DFT results

hexagonal YTa<sub>3</sub>Se<sub>6</sub> (P6<sub>3</sub>22)
functional: DFT (r2SCAN)
principal component of the electric field gradient at the yttrium site: -8.51 ×10²¹ V/m²
EFG asymmetry (Y): 0.00
principal component of the electric field gradient at the selenium site: 3.01 ×10²¹ V/m²
EFG asymmetry (Se): 0.37

tetragonal Pt<sub>5</sub>Ni (P4/mmm), ferromagnetic (001) sheets with alternating magnetization
functional: DFT-PBEsol
remark: doubtful: differences from other cells or methods may come from unequal k-meshes, smearings or other settings
ΔE relative to the ferromagnetic (FM) start: -24.84 meV per Ni atom

KNb3O8 (Cmcm), at 600 K
functional: DFT (r2SCAN)
ω at 50% κ<sub>ph</sub> accumulation: 81 1/cm
ω at 90% κ<sub>ph</sub> accumulation: 586 1/cm

RbScS2 (P63/mmc)
functional: DFT (r2SCAN)
lowest zone-center optical phonon frequency (negative if imaginary): 60.36 1/cm
average lattice thermal conductivity at 300 K: 4.571 W/(m·K)
phonon thermal conductivity perpendicular to the c-axis at 300 K: 5.218 W/(m·K)
lattice thermal conductivity κ<sub>L</sub> along c at 300 K: 3.275 W/(m·K)
average lattice thermal conductivity of the isotopically pure crystal at 300 K: 4.601 W/(m·K)

orthorhombic Tl<sub>3</sub>Cd<sub>2</sub>I<sub>7</sub> (Pbam)
functional: r²SCAN+rVV10
compression modulus: 17 GPa

tetragonal Zr<sub>3</sub>Mn<sub>2</sub>Ga (P4/mmm)
functional: DFT (r2SCAN)
average volume per atom: 18.9 Å³ per atom

monoclinic Li<sub>4</sub>CuTaO<sub>6</sub> (C2)
functional: DFT (r2SCAN)
highest spin moment in any atom-centred sphere: 1.00 μB

rhombohedral La<sub>2</sub>Pd<sub>6</sub>Ge (R-3m)
functional: DFT (r2SCAN)
principal component of the electric field gradient at the lanthanum site: -0.74 ×10²¹ V/m²
EFG asymmetry (La): 0.00
magnitude of C<sub>Q</sub>(La): 3.69 MHz
position of the highest-frequency peak in the lanthanum NQR spectrum: 0.790 MHz
principal component of the electric field gradient at the palladium site: 10.4 ×10²¹ V/m²
EFG asymmetry (Pd): 0.78

triclinic NH<sub>4</sub>Sb(PO<sub>4</sub>)F·H<sub>2</sub>O (P-1)
functional: r²SCAN+rVV10
hole eff. mass (22° from a): 0.82 m_0
hole effective mass at 22° from the b axis: 0.91 m_0

hexagonal YAuGe (P6<sub>3</sub>mc)
functional: DFT (r2SCAN)
remark: metallic, and in good metals electrons carry most of the heat
ratio of bulk modulus to shear modulus: 2.05
longitudinal wave speed c<sub>L</sub>: 4.18 km/s
transverse acoustic velocity: 2.28 km/s
average sound velocity: 2.54 km/s
Debye characteristic temperature: 274 K
amorphous limit of the lattice thermal conductivity: 0.64 W/(m·K)
lab value: Debye temperature 289 K (calorimetric, T^3 term of the low-temperature specific heat)

monoclinic PbTi<sub>4</sub>O<sub>9</sub> (C2)
functional: MACE-MPA-0 (machine-learned potential)
average volume per atom: 14.4 Å³ per atom

reidite (ZrSiO<sub>4</sub>), F substitutional on O
functional: r²SCAN with HSE06 band edges
remark: further charges may be stable
emission FWHM at 300 K for hole capture in charge state 0: 0.65 eV